Calculated properties

formula	space group	measured	theory	V/N [Å³/atom]
orthorhombic FeLuO3	Pnma	volume 10.94 Å³/atom (diffraction)	PBE0	10.9
hexagonal InAg2Au3	P-6m2	-	DFT (PBEsol)	17.7
orthorhombic Ga2MnSi3	Cmcm	-	r2SCAN meta-GGA	14.4
orthorhombic Mn8Si2B3	Pmmn	-	r2SCAN meta-GGA	10.8
TiGe	P21/m	-	HSE12s	15.7
rhombohedral BaSiF6 (barium silicofluoride)	R-3m	volume 13.08 Å³/atom (diffraction)	r2SCAN meta-GGA	13.1
rhombohedral Zn16AuY2	R3m	-	r2SCAN meta-GGA	15.6
orthorhombic ZrLa2O5	Pnma	-	r2SCAN meta-GGA	15.7